With r2SCAN + spin-orbit coupling, we obtain for Ba2MnNbO6 (I4/mmm, tetragonal) a MAE per unit volume of 0.91 MJ/m³ and a magnetic anisotropy energy (MAE) of 0.76 meV per magnetic atom.

With r2SCAN + spin-orbit coupling, we obtain for RhPd3Pt2 (P4/mmm, tetragonal) a MAE per unit volume of 3.26 MJ/m³, a magnetic anisotropy energy (MAE) of 1.8 meV per magnetic atom, an anisotropy field B_a of 21 T, a magnetic hardness parameter of 5.27, a theoretical limit of the magnetic energy product (BH)_max of 29 kJ/m³ and a spin part of the magnetisation of 0.38 T.

Calculations on HfMn4In (F-43m, cubic) with r2SCAN + spin-orbit coupling yield a MAE per unit volume of -1.19 MJ/m³ and a magnetic anisotropy energy (MAE) of -0.18 meV per magnetic atom.

With r2SCAN + spin-orbit coupling, we obtain for ZrNi8Au3 (R3m, rhombohedral) a MAE per unit volume of 0.62 MJ/m³, a magnetic anisotropy energy (MAE) of 0.075 meV per magnetic atom, an anisotropy field B_a of 7.0 T, a magnetic hardness parameter of 3.95, a theoretical limit of the magnetic energy product (BH)_max of 10 kJ/m³ and a spin part of the magnetisation of 0.22 T.

Calculations on VIrGa (Cmcm, orthorhombic) with r2SCAN + spin-orbit coupling yield a MAE per unit volume of 4.27 MJ/m³ and a magnetic anisotropy energy (MAE) of 1.1 meV per magnetic atom.

With r2SCAN + spin-orbit coupling, we obtain for V2MnFe (P4/mmm, tetragonal) a MAE per unit volume of 0.043 MJ/m³, a magnetic anisotropy energy (MAE) of 0.0036 meV per magnetic atom, an anisotropy field B_a of 0.47 T, a magnetic hardness parameter of 1.02, a theoretical limit of the magnetic energy product (BH)_max of 10 kJ/m³ and a spin part of the magnetisation of 0.23 T.

With r2SCAN + spin-orbit coupling, we obtain for Ni2RhAu (P4/mmm, tetragonal) a MAE per unit volume of 0.53 MJ/m³, a magnetic anisotropy energy (MAE) of 0.058 meV per magnetic atom, an anisotropy field B_a of 2.4 T, a magnetic hardness parameter of 1.46, a theoretical limit of the magnetic energy product (BH)_max of 62 kJ/m³ and a spin part of the magnetisation of 0.56 T.

Calculations on NiCu (Cm) with r2SCAN + spin-orbit coupling yield a MAE per unit volume of 0.77 MJ/m³ and a magnetic anisotropy energy (MAE) of 0.11 meV per magnetic atom.

Calculations on YMnIrSi2 (I-4m2, tetragonal) with r2SCAN + spin-orbit coupling yield a MAE per unit volume of 1.45 MJ/m³ and a magnetic anisotropy energy (MAE) of 0.74 meV per magnetic atom.

With r2SCAN + spin-orbit coupling, we obtain for VFePd2 (P4/mmm) a MAE per unit volume of -0.53 MJ/m³, a magnetic anisotropy energy (MAE) of -0.092 meV per magnetic atom and a spin part of the magnetisation of 0.15 T.

Calculations on Rh4Pt8In (C2/m, monoclinic) with r2SCAN + spin-orbit coupling yield a MAE per unit volume of 4.90 MJ/m³, a magnetic anisotropy energy (MAE) of 1.5 meV per magnetic atom, an anisotropy field B_a of 34 T, a magnetic hardness parameter of 6.95, a theoretical limit of the magnetic energy product (BH)_max of 25 kJ/m³ and a spin part of the magnetisation of 0.36 T.

With r2SCAN + spin-orbit coupling, we obtain for SrMnC (P4/nmm, tetragonal) a MAE per unit volume of 1.35 MJ/m³ and a magnetic anisotropy energy (MAE) of 0.46 meV per magnetic atom.

Calculations on BiFeO3 (P4mm) with r2SCAN + spin-orbit coupling yield a MAE per unit volume of -1.93 MJ/m³ and a magnetic anisotropy energy (MAE) of -0.80 meV per magnetic atom.

With r2SCAN + spin-orbit coupling, we obtain for NaCrSe2 (R-3m, rhombohedral) a MAE per unit volume of -0.051 MJ/m³, a magnetic anisotropy energy (MAE) of -0.026 meV per magnetic atom and a spin part of the magnetisation of 0.42 T. In experiments on it, the saturation moment per atom is 0.75 μB (single crystal, in a saturating field, 2 K, SQUID magnetometry).

With r2SCAN + spin-orbit coupling, we obtain for Nb5Mn4Fe (P4/mmm) a MAE per unit volume of 0.13 MJ/m³ and a spin part of the magnetisation of 0.08 T.

Calculations on Ni9RhPt2 (P4/mmm, tetragonal) with r2SCAN + spin-orbit coupling yield a MAE per unit volume of 0.74 MJ/m³, a magnetic anisotropy energy (MAE) of 0.065 meV per magnetic atom, an anisotropy field B_a of 2.4 T, a magnetic hardness parameter of 1.25, a theoretical limit of the magnetic energy product (BH)_max of 117 kJ/m³ and a spin part of the magnetisation of 0.77 T.

With r2SCAN + spin-orbit coupling, we obtain for Sc4CoPt2 (R-3m, rhombohedral) a MAE per unit volume of 1.24 MJ/m³ and a magnetic anisotropy energy (MAE) of 1.0 meV per magnetic atom.

Calculations on Mn4GaC2P (P-6m2, hexagonal) with r2SCAN + spin-orbit coupling yield a MAE per unit volume of -1.09 MJ/m³ and a magnetic anisotropy energy (MAE) of -0.15 meV per magnetic atom.

Calculations on Mn2Ni3Ge (R-3m, rhombohedral) with r2SCAN + spin-orbit coupling yield a MAE per unit volume of -0.50 MJ/m³ and a magnetic anisotropy energy (MAE) of -0.12 meV per magnetic atom.